Calculated properties

r²SCAN+rVV10 run on TlZr2AsSe2 (P-6m2) finished: K0 = 58 GPa
r²SCAN run on HfNi5P (P4/mmm) finished: K0 = 198 GPa
r²SCAN run on C1 Ga1 Hf2 (No. 194) finished: K0 = 150 GPa
r²SCAN run on PtGa (P63/mmc) finished: K0 = 159 GPa
r²SCAN run on Cu2 V3 (No. 139) finished: K0 = 154 GPa
PBEsol run on Sc2 Te3 (No. 167) finished: K0 = 52 GPa
PBEsol run on Ag6 Ca1 Sb2 (No. 123) finished: K0 = 75 GPa
r²SCAN run on Ca5 S6 Sr1 (No. 12) finished: K0 = 60 GPa
r²SCAN run on Ca1 Co1 In5 (No. 123) finished: K0 = 57 GPa
r²SCAN run on Al1 Fe1 Mn1 Mo1 (No. 216) finished: K0 = 246 GPa
MACE-MPA-0+D3(BJ) (machine-learned potential) run on SrSn3Ti4O12 (Amm2) finished: K0 = 58 GPa
r²SCAN+rVV10 run on NaYGaSbO6 (Pc) finished: K0 = 177 GPa
PBEsol run on ZrCuAg2 (I4/mmm) finished: K0 = 132 GPa
r²SCAN run on Ba2 O8 P2 Pd1 (No. 12) finished: K0 = 66 GPa
r²SCAN run on La2 Mg1 Mo1 O6 (No. 14) finished: K0 = 157 GPa
r²SCAN run on K1 O12 P4 Y1 (No. 4) finished: K0 = 56 GPa
r²SCAN run on Y4AlS3 (Cmmm) finished: K0 = 79 GPa
r²SCAN run on Ag1 Cr1 Mn1 S4 (No. 74) finished: K0 = 84 GPa
r²SCAN run on Ga1 Ge1 Sn2 (No. 122) finished: K0 = 48 GPa
r²SCAN run on Cu1 H3 O7 S1 Tb1 (No. 62) finished: K0 = 85 GPa
r²SCAN+U run on Fe2O3 (Pna21) finished: K0 = 185 GPa [experiment: Fe2O3 (epsilon, orthorhombic, Pna21): bulk modulus = 173 GPa (nanostructure, synchrotron powder XRD in diamond anvil cell)]
PET-OMat-S (machine-learned potential) run on Cd2 Mg1 S1 Se2 (No. 44) finished: K0 = 48 GPa
r²SCAN+rVV10 run on Se3 Sn2 Tl1 (No. 71) finished: K0 = 51 GPa
r²SCAN run on Li1 S3 Se1 Y1 Yb2 (No. 62) finished: K0 = 53 GPa